Computed values

With PBE+D3(BJ), we obtain for ordered SnSe0.25S1.75 in P3m1 a direction-averaged hole mass mh (harmonic mean) of 0.805 m0.
Calculations on BAl2P2As in P3m1 with GGA-PBEsol yield a direction-averaged hole mass mh (harmonic mean) of 0.280 m0, a polycrystalline shear modulus in the Voigt-Reuss-Hill approximation of 54.71 GPa, a modulus of elasticity (Hill average) of 137.6 GPa, an elastic stiffness coefficient c11 of 167.6 GPa and an elastic stiffness coefficient c12 of 50.57 GPa.
Calculations on Cd2HgS3 in P3m1 (+1% biaxial strain in the (0001) plane) with GGA-PBEsol yield a direction-averaged hole mass mh (harmonic mean) of 0.137 m0, a strain energy per atom of 1.403 meV per atom and a mean in-plane normal stress in the tension-positive convention of 0.998 GPa.
Calculations on ordered Sc0.5In0.5N in P3m1 with rev-vdW-DF2 (remark: doubtful) yield a direction-averaged hole mass mh (harmonic mean) of 0.538 m0.
Calculations on ordered Sc0.5Al0.5N in P3m1 (-3% biaxial strain parallel to (0001)) with GGA-PBEsol yield a direction-averaged hole mass mh (harmonic mean) of 2.037 m0, a polycrystalline shear modulus in the Voigt-Reuss-Hill approximation of 62.33 GPa, a modulus of elasticity (Hill average) of 168.1 GPa, an elastic stiffness coefficient c11 of 295.5 GPa and an elastic stiffness coefficient c12 of 137.5 GPa.
Calculations on HfPdSi (hafnium palladium silicide) in F-43m with GGA-PBEsol yield a direction-averaged hole mass mh (harmonic mean) of 0.533 m0, a polycrystalline shear modulus in the Voigt-Reuss-Hill approximation of 64.93 GPa, a modulus of elasticity (Hill average) of 171.6 GPa, an elastic stiffness coefficient c11 of 219.5 GPa and an elastic stiffness coefficient c12 of 130.4 GPa.
Calculations on orthorhombic germanium monosulfide in Pnma (+2% biaxial strain parallel to (100)) with GGA-PBEsol yield a direction-averaged hole mass mh (harmonic mean) of 0.490 m0. In experiments on unstrained GeS (orthorhombic layered, Pnma), the hole mass is 2.44 m_e (along c, 77 K, ARPES).
Calculations on BaSr2Ti3O9 (barium strontium titanium oxide) in P-3m1 (+0.75% biaxial strain parallel to (0001)) with GGA-PBEsol (remark: doubtful: the result may have an error that comes from the set-up or the analysis) yield a direction-averaged hole mass mh (harmonic mean) of 1.208 m0.
With GGA-PBE, we obtain for InGaAlP3 (indium gallium aluminum phosphide) in P3m1 (+2.4% axial strain in the [0001] direction) a direction-averaged hole mass mh (harmonic mean) of 0.247 m0.
With GLLB-SC, we obtain for SbBN2 in P-3m1 a direction-averaged hole mass mh (harmonic mean) of 0.573 m0.
With non-SCC DFTB (tight binding), we obtain for cubic boron nitride (-2% biaxial strain parallel to (001)) a direction-averaged hole mass mh (harmonic mean) of 0.625 m0, a strain energy per atom of 11.67 meV per atom and a mean in-plane normal stress in the tension-positive convention of -15.39 GPa.
With GGA-PBEsol, we obtain for ordered In0.6Ga0.2Al0.2P in Imm2 (under +3.6% shear between [100] and [010]) a direction-averaged hole mass mh (harmonic mean) of 0.184 m0, a strain energy per atom of 2.393 meV per atom and a shear stress τ of 0.915 GPa.
Calculations on InAlO3 (indium aluminum oxide) in R32 with GGA-PBE (remark: doubtful) yield a direction-averaged hole mass mh (harmonic mean) of 1.867 m0.
Calculations on Cu2InAlO4 in P-3m1 (+0.8% biaxial strain in the (0001) plane) with RPBE (remark: doubtful) yield a direction-averaged hole mass mh (harmonic mean) of 3.238 m0.
Calculations on rock-salt calcium selenide (-1% biaxial strain parallel to (001)) with TASK yield a direction-averaged hole mass mh (harmonic mean) of 0.469 m0.
Calculations on ordered Cd0.5Zn0.5Te in R3m with GGA-PBE yield a direction-averaged hole mass mh (harmonic mean) of 0.153 m0.
Calculations on rubidium azide (RbN3) in P4/mmm (under an applied pressure of 4 GPa) with SCAN (remark: doubtful) yield a direction-averaged hole mass mh (harmonic mean) of 1.807 m0.
Calculations on Hf3GeSi2N8 in Pm with GLLB-SC (remark: doubtful) yield a direction-averaged hole mass mh (harmonic mean) of 3.766 m0.
With DFT-LDA, we obtain for Zn3SSe2 in P3m1 (-0.5% axial strain in the [1-100] direction) a direction-averaged hole mass mh (harmonic mean) of 0.248 m0, a strain energy per atom of 0.146 meV per atom and an axial stress under uniaxial loading (tensile positive) of -0.451 GPa.
Calculations on AlB3N4 in Cm with DFT-LDA yield a direction-averaged hole mass mh (harmonic mean) of 0.962 m0 and an alloy formation enthalpy from the P63mc parent compounds AlN and BN of 288.7 meV per atom.
Calculations on nitratine (sodium nitrate) (under an applied pressure of 7.5 GPa) with SCAN (remark: doubtful) yield a direction-averaged hole mass mh (harmonic mean) of 6.231 m0.
Calculations on B1 barium sulfide with GGA-PBEsol yield a direction-averaged hole mass mh (harmonic mean) of 0.550 m0, a polycrystalline shear modulus in the Voigt-Reuss-Hill approximation of 26.08 GPa, a modulus of elasticity (Hill average) of 65.95 GPa, an elastic stiffness coefficient c11 of 104.8 GPa and an elastic stiffness coefficient c12 of 17.61 GPa.
Calculations on zinc-blende Si0.5Ge0.5 (under an applied pressure of 1.5 GPa) with mBJ yield a direction-averaged hole mass mh (harmonic mean) of 0.193 m0.
Calculations on AgNCO in R3m with GLLB-SC yield a direction-averaged hole mass mh (harmonic mean) of 1.361 m0.
With GGA-PBE, we obtain for Li2O in Fm-3m a direction-averaged hole mass mh (harmonic mean) of 1.338 m0.
Calculations on hexagonal zinc telluride in P63mc (under an applied pressure of 1.5 GPa) with GLLB-SC yield a direction-averaged hole mass mh (harmonic mean) of 0.275 m0. Experiment gives ZnTe (zincblende, F-43m) at ambient pressure a hole mass of 0.65 m_e (300 K).
With DFT-LDA, we obtain for Al2PSb in P-4m2 (-0.75% uniaxial strain along [001]) a direction-averaged hole mass mh (harmonic mean) of 0.238 m0, a strain energy per atom of 0.286 meV per atom and an axial stress under uniaxial loading (tensile positive) of -0.499 GPa.
With r²SCAN, we obtain for antifluorite lithium telluride a direction-averaged hole mass mh (harmonic mean) of 0.500 m0.
Calculations on AlBN2 in P-4m2 (-2% biaxial strain parallel to (110)) with r²SCAN yield a direction-averaged hole mass mh (harmonic mean) of 0.704 m0, a strain energy per atom of 10.41 meV per atom and a mean in-plane normal stress in the tension-positive convention of -10.51 GPa.
With r²SCAN, we obtain for calcite lutetium borate a direction-averaged hole mass mh (harmonic mean) of 1.315 m0.
Calculations on YGaN2 (yttrium gallium nitride) in P3m1 with GGA-PBE (remark: doubtful) yield a direction-averaged hole mass mh (harmonic mean) of 1.738 m0.
Calculations on ordered ZnS0.5Se0.5 in P-4m2 with GGA-PBE yield a direction-averaged hole mass mh (harmonic mean) of 0.296 m0.